At the r2SCAN meta-GGA level, tetragonal Cd2SnGeP4 [I-4] shows a κL along the highest-κ direction at 300 K (r2SCAN, BTE) of 13.96 W m-1 K-1 and a r2SCAN isotope effect P = (κ_pure − κ_nat)/κ_nat on the lattice thermal conductivity at 300 K of 4.4 %.
According to r2SCAN+rVV10, monoclinic Cu2Ga2Te3Se [C2] has a κL along the highest-κ direction at 300 K (r2SCAN, BTE) of 10.29 W m-1 K-1.
According to r2SCAN meta-GGA, Mg4Nb2O9 [P-3c1] has a κL along the highest-κ direction at 300 K (r2SCAN, BTE) of 7.77 W m-1 K-1 and a r2SCAN isotope effect P = (κ_pure − κ_nat)/κ_nat on the lattice thermal conductivity at 300 K of 0.9 %.
At the r2SCAN+rVV10 level, rhombohedral Zn4TeS3 [R3m] shows a κL along the highest-κ direction at 300 K (r2SCAN, BTE) of 12.77 W m-1 K-1.
According to r2SCAN meta-GGA, rhombohedral CdIn4P4S [R3m] (temperature: 300) has a κL along the highest-κ direction at 300 K (r2SCAN, BTE) of 23.20 W m-1 K-1, an isotopically pure average lattice thermal conductivity at 300 K (r2SCAN, BTE) of 21.48 W m-1 K-1, a 4-phonon to total scattering rate ratio for heat-carrying modes (phonon BTE, r2SCAN, 300 K) of 23.1 %, a mean free path above which phonons carry half of the heat at 300 K (Boltzmann transport, r²SCAN) of 206.2 nm, an aa component of the lattice thermal conductivity tensor at 300 K (BTE with r2SCAN force constants) of 23.20 W m-1 K-1 and a lattice thermal conductivity along the b axis at 300 K (BTE, r2SCAN) of 23.20 W m-1 K-1.
At the r2SCAN+rVV10 level, tetragonal In2TeS4 [I4/m] shows a κL along the highest-κ direction at 300 K (r2SCAN, BTE) of 4.54 W m-1 K-1.
According to r2SCAN meta-GGA, CaIn2F8 [C2/m] has a κL along the highest-κ direction at 300 K (r2SCAN, BTE) of 2.76 W m-1 K-1.
At the r2SCAN+rVV10 level, sphalerite-type cadmium selenide (temperature: 300) shows a κL along the highest-κ direction at 300 K (r2SCAN, BTE) of 7.08 W m-1 K-1, an isotopically pure average lattice thermal conductivity at 300 K (r2SCAN, BTE) of 7.32 W m-1 K-1, a 4-phonon to total scattering rate ratio for heat-carrying modes (phonon BTE, r2SCAN, 300 K) of 41.7 %, a mean free path above which phonons carry half of the heat at 300 K (Boltzmann transport, r²SCAN) of 147.6 nm, an aa component of the lattice thermal conductivity tensor at 300 K (BTE with r2SCAN force constants) of 7.08 W m-1 K-1 and a lattice thermal conductivity along the b axis at 300 K (BTE, r2SCAN) of 7.08 W m-1 K-1. Experimentally, CdSe (hexagonal, point group 6mm, P63mc) has a thermal conductivity of 6.2 W/(m K) (single crystal, in the basal plane, 293 K).
At the r2SCAN meta-GGA level, KAlSb4 [Pnma] shows a κL along the highest-κ direction at 300 K (r2SCAN, BTE) of 2.92 W m-1 K-1.
At the r2SCAN meta-GGA level, Lu4HfGe2O12 [P-1] shows a κL along the highest-κ direction at 300 K (r2SCAN, BTE) of 3.74 W m-1 K-1.
At the r2SCAN meta-GGA level, hexagonal CeTa3Se6 [P6_322] (temperature: 300) (remark: without scattering by spins) shows a κL along the highest-κ direction at 300 K (r2SCAN, BTE) of 7.00 W m-1 K-1, an isotopically pure average lattice thermal conductivity at 300 K (r2SCAN, BTE) of 5.67 W m-1 K-1, an aa component of the lattice thermal conductivity tensor at 300 K (BTE with r2SCAN force constants) of 7.00 W m-1 K-1, a lattice thermal conductivity along the b axis at 300 K (BTE, r2SCAN) of 7.00 W m-1 K-1 and a lattice thermal conductivity κL in the c direction at 300 K from the phonon BTE with the r2SCAN functional of 2.68 W m-1 K-1.
According to r2SCAN meta-GGA, SrCaZn2O4 [P21/c] (temperature: 300) has a κL along the highest-κ direction at 300 K (r2SCAN, BTE) of 3.30 W m-1 K-1, an isotopically pure average lattice thermal conductivity at 300 K (r2SCAN, BTE) of 2.70 W m-1 K-1, a 4-phonon to total scattering rate ratio for heat-carrying modes (phonon BTE, r2SCAN, 300 K) of 7.3 %, a mean free path above which phonons carry half of the heat at 300 K (Boltzmann transport, r²SCAN) of 14.2 nm, an aa component of the lattice thermal conductivity tensor at 300 K (BTE with r2SCAN force constants) of 3.28 W m-1 K-1 and a lattice thermal conductivity along the b axis at 300 K (BTE, r2SCAN) of 2.25 W m-1 K-1.
At the r2SCAN meta-GGA level, Sr3Ge2O7 [I4/mmm] shows a κL along the highest-κ direction at 300 K (r2SCAN, BTE) of 9.10 W m-1 K-1.
According to r2SCAN meta-GGA, tetragonal AgInGeTe4 [I-4] (temperature: 300) has a κL along the highest-κ direction at 300 K (r2SCAN, BTE) of 2.22 W m-1 K-1, an isotopically pure average lattice thermal conductivity at 300 K (r2SCAN, BTE) of 1.84 W m-1 K-1, a 4-phonon to total scattering rate ratio for heat-carrying modes (phonon BTE, r2SCAN, 300 K) of 17.1 %, a mean free path above which phonons carry half of the heat at 300 K (Boltzmann transport, r²SCAN) of 62.7 nm, an aa component of the lattice thermal conductivity tensor at 300 K (BTE with r2SCAN force constants) of 1.63 W m-1 K-1 and a lattice thermal conductivity along the b axis at 300 K (BTE, r2SCAN) of 1.63 W m-1 K-1.
According to r2SCAN meta-GGA, CdGa4As4S [R3m] (temperature: 300) has a κL along the highest-κ direction at 300 K (r2SCAN, BTE) of 19.33 W m-1 K-1, an isotopically pure average lattice thermal conductivity at 300 K (r2SCAN, BTE) of 16.39 W m-1 K-1, a 4-phonon to total scattering rate ratio for heat-carrying modes (phonon BTE, r2SCAN, 300 K) of 12.7 %, a mean free path above which phonons carry half of the heat at 300 K (Boltzmann transport, r²SCAN) of 93.5 nm, an aa component of the lattice thermal conductivity tensor at 300 K (BTE with r2SCAN force constants) of 19.33 W m-1 K-1 and a lattice thermal conductivity along the b axis at 300 K (BTE, r2SCAN) of 19.33 W m-1 K-1.
At the r2SCAN+rVV10 level, monoclinic MgCd2Te3 [Cc] shows a κL along the highest-κ direction at 300 K (r2SCAN, BTE) of 3.70 W m-1 K-1.
At the r2SCAN meta-GGA level, MnF2 [Pa-3] (temperature: 300) (remark: without scattering by spins) shows a κL along the highest-κ direction at 300 K (r2SCAN, BTE) of 3.42 W m-1 K-1, an isotopically pure average lattice thermal conductivity at 300 K (r2SCAN, BTE) of 3.42 W m-1 K-1, an aa component of the lattice thermal conductivity tensor at 300 K (BTE with r2SCAN force constants) of 3.42 W m-1 K-1, a lattice thermal conductivity along the b axis at 300 K (BTE, r2SCAN) of 3.42 W m-1 K-1 and a lattice thermal conductivity κL in the c direction at 300 K from the phonon BTE with the r2SCAN functional of 3.42 W m-1 K-1. Experiment gives MnF2 (P42/mnm) a thermal conductivity of 7.7 W/(m K) (single crystal, along a, 300 K).
According to r2SCAN meta-GGA, tetragonal Cu2ZnGeTe4 [I-42m] (temperature: 300) (remark: without scattering by electrons) has a κL along the highest-κ direction at 300 K (r2SCAN, BTE) of 10.73 W m-1 K-1, an isotopically pure average lattice thermal conductivity at 300 K (r2SCAN, BTE) of 10.46 W m-1 K-1, an aa component of the lattice thermal conductivity tensor at 300 K (BTE with r2SCAN force constants) of 10.73 W m-1 K-1, a lattice thermal conductivity along the b axis at 300 K (BTE, r2SCAN) of 10.73 W m-1 K-1 and a lattice thermal conductivity κL in the c direction at 300 K from the phonon BTE with the r2SCAN functional of 9.15 W m-1 K-1. When it is measured, the thermal conductivity is 3.8 W/(m K) (295 K, less the electrons' part, room-temperature lattice conductivity).
At the r2SCAN meta-GGA level, alpha-germanium nitride shows a κL along the highest-κ direction at 300 K (r2SCAN, BTE) of 59.23 W m-1 K-1.
At the r2SCAN meta-GGA level, AlN [Fm-3m] shows a κL along the highest-κ direction at 300 K (r2SCAN, BTE) of 75.43 W m-1 K-1.
At the r2SCAN+rVV10 level, tetragonal Mg4VS5 [I4/m] (temperature: 300, grain: 20) (remark: without scattering by spins) shows a κL along the highest-κ direction at 300 K (r2SCAN, BTE) of 16.18 W m-1 K-1, an isotopically pure average lattice thermal conductivity at 300 K (r2SCAN, BTE) of 15.39 W m-1 K-1, an aa component of the lattice thermal conductivity tensor at 300 K (BTE with r2SCAN force constants) of 14.42 W m-1 K-1, a lattice thermal conductivity along the b axis at 300 K (BTE, r2SCAN) of 14.42 W m-1 K-1 and a lattice thermal conductivity κL in the c direction at 300 K from the phonon BTE with the r2SCAN functional of 16.18 W m-1 K-1.
At the r2SCAN meta-GGA level, orthorhombic silver metagermanate (Ag2GeO3) [P2_12_12_1] shows a κL along the highest-κ direction at 300 K (r2SCAN, BTE) of 1.59 W m-1 K-1.
At the r2SCAN meta-GGA level, triclinic MgNb6O16 [P1] (temperature: 300) shows a κL along the highest-κ direction at 300 K (r2SCAN, BTE) of 5.27 W m-1 K-1, an isotopically pure average lattice thermal conductivity at 300 K (r2SCAN, BTE) of 3.26 W m-1 K-1, a 4-phonon to total scattering rate ratio for heat-carrying modes (phonon BTE, r2SCAN, 300 K) of 11.2 %, a mean free path above which phonons carry half of the heat at 300 K (Boltzmann transport, r²SCAN) of 3.5 nm, an aa component of the lattice thermal conductivity tensor at 300 K (BTE with r2SCAN force constants) of 2.36 W m-1 K-1 and a lattice thermal conductivity along the b axis at 300 K (BTE, r2SCAN) of 2.39 W m-1 K-1.
According to r2SCAN+rVV10, NaMg4P3 [R-3m] has a κL along the highest-κ direction at 300 K (r2SCAN, BTE) of 3.41 W m-1 K-1.
According to r2SCAN meta-GGA, orthorhombic NaSrLaZn3O6 [P2_12_12_1] (temperature: 300) has a κL along the highest-κ direction at 300 K (r2SCAN, BTE) of 2.74 W m-1 K-1, an isotopically pure average lattice thermal conductivity at 300 K (r2SCAN, BTE) of 2.45 W m-1 K-1, a 4-phonon to total scattering rate ratio for heat-carrying modes (phonon BTE, r2SCAN, 300 K) of 7.5 %, a mean free path above which phonons carry half of the heat at 300 K (Boltzmann transport, r²SCAN) of 22.2 nm, an aa component of the lattice thermal conductivity tensor at 300 K (BTE with r2SCAN force constants) of 2.74 W m-1 K-1 and a lattice thermal conductivity along the b axis at 300 K (BTE, r2SCAN) of 2.59 W m-1 K-1.
At the r2SCAN meta-GGA level, Mg2GaSbO6 [R3] shows a κL along the highest-κ direction at 300 K (r2SCAN, BTE) of 13.62 W m-1 K-1.
At the r2SCAN meta-GGA level, rhombohedral Ba2Zr7O16 [R-3] shows a κL along the highest-κ direction at 300 K (r2SCAN, BTE) of 5.94 W m-1 K-1.
According to r2SCAN meta-GGA, ZnBeO2 [Pna21] (temperature: 300) has a κL along the highest-κ direction at 300 K (r2SCAN, BTE) of 24.08 W m-1 K-1, an isotopically pure average lattice thermal conductivity at 300 K (r2SCAN, BTE) of 24.08 W m-1 K-1, a 4-phonon to total scattering rate ratio for heat-carrying modes (phonon BTE, r2SCAN, 300 K) of 4.0 %, a mean free path above which phonons carry half of the heat at 300 K (Boltzmann transport, r²SCAN) of 198.8 nm, an aa component of the lattice thermal conductivity tensor at 300 K (BTE with r2SCAN force constants) of 20.82 W m-1 K-1 and a lattice thermal conductivity along the b axis at 300 K (BTE, r2SCAN) of 23.87 W m-1 K-1.
At the r2SCAN meta-GGA level, Al4Si4C7 [R-3m] (temperature: 300) shows a κL along the highest-κ direction at 300 K (r2SCAN, BTE) of 83.05 W m-1 K-1, an isotopically pure average lattice thermal conductivity at 300 K (r2SCAN, BTE) of 71.37 W m-1 K-1, a 4-phonon to total scattering rate ratio for heat-carrying modes (phonon BTE, r2SCAN, 300 K) of 4.1 %, a mean free path above which phonons carry half of the heat at 300 K (Boltzmann transport, r²SCAN) of 109.9 nm, an aa component of the lattice thermal conductivity tensor at 300 K (BTE with r2SCAN force constants) of 83.05 W m-1 K-1 and a lattice thermal conductivity along the b axis at 300 K (BTE, r2SCAN) of 83.05 W m-1 K-1.
At the r2SCAN meta-GGA level, scheelite-type lutetium orthovanadate shows a κL along the highest-κ direction at 300 K (r2SCAN, BTE) of 6.73 W m-1 K-1.